Formula, Symmetry, System, Theory, Result, measured
Cs5PaS5, C2, -, r2SCAN+rVV10, cell volume per atom 38.4 Å³ per atom, -
Zn(V0.25Cr0.75)2O4, #227, randomly substituted solid solution, HSE, calculated energy band gap 3.08 eV, -
Fe2IrPt8, #12, -, r²SCAN, d_NN(Fe–Pt) 2.65 Å; d_NN(Ir–Pt) 2.74 Å, -
Rb3Ce2SnS6, #12, -, r2SCAN+rVV10, magnitude of the spin contribution to the cerium magnetic moment in the presence of SOC 0.55 μB, -
Sr3Ga2N4, #52, -, r²SCAN, "lattice contribution to the thermal conductivity along a at 300 K (Boltzmann transport, r2SCAN functional) 2.68 W m⁻¹ K⁻¹; κ_lat,b (300 K, BTE, r2SCAN) 3.14 W m⁻¹ K⁻¹; phonon thermal conductivity along the c axis at 300 K from r2SCAN Boltzmann transport calculations 2.21 W m⁻¹ K⁻¹; phonon mean-free-path at a normalised accumulated thermal conductivity of 0.5 at 300 K (Peierls–Boltzmann equation, r²SCAN) 24.0 nm; average lattice thermal conductivity κ_L at 300 K without isotope scattering (Boltzmann transport equation, r2SCAN) 2.70 W m⁻¹ K⁻¹; proportion of heat-carrying phonon scattering due to four-phonon interactions in an r2SCAN BTE calculation at 300 K 5.6 %", -
Y5PAs4, #71, (001) plane strained biaxially by +2.4%, GGA-PBEsol, cell volume per atom 24.1 Å³ per atom, -
Ba3AlGe3, #44, -, r²SCAN, Ba 5p PDOS per atom integrated over occupied states 6.0; barycentre of the filled part of the Ba 5p band referenced to the Fermi energy -14.16 eV; Al 3p PDOS per atom integrated over occupied states 2.4; barycentre of the filled part of the Al 3p band referenced to the Fermi energy -3.26 eV; Ge 4s PDOS per atom integrated over occupied states 1.5; barycentre of the filled part of the Ge 4s band referenced to the Fermi energy -8.51 eV, -
AgCuSnF6, #163, -, HSE, calculated lowest direct bandgap 1.25 eV, -
Ag3Cu2PuO6, #12, -, r2SCAN+U, Cu-site V_zz -12.9 ×10²¹ V/m²; quadrupole asymmetry parameter for copper 0.07; size of the Cu NMR quadrupolar coupling C_Q 68.7 MHz; highest Cu NQR frequency 34.4 MHz, -
lacunar spinel GaV4S8, #216, -, DFT-LDA, cell volume per atom 16.1 Å³ per atom, volume 17.34 Å³/atom (diffraction)
Sr3Cu3(PO4)4, #14, "XPS O 1s signal, reference: IrO2, in space group 136", r²SCAN, binding energy relative to the valence band maximum 529.90 eV; core-level ΔE_b -0.10 eV; initial-state shift -2.52 eV; relaxation contribution to the binding energy shift 2.42 eV, -
interface of β-AlGaO3 with β-(Al0.75Ga0.25)2O3 (substrate: β-AlGaO3(001)), -, -, a dielectric-dependent hybrid+SOC, conduction band step from β-AlGaO3 to β-(Al0.75Ga0.25)2O3 0.380 eV; calculated E_g(β-AlGaO3) 6.35 eV; calculated E_g(β-(Al0.75Ga0.25)2O3) 6.91 eV, -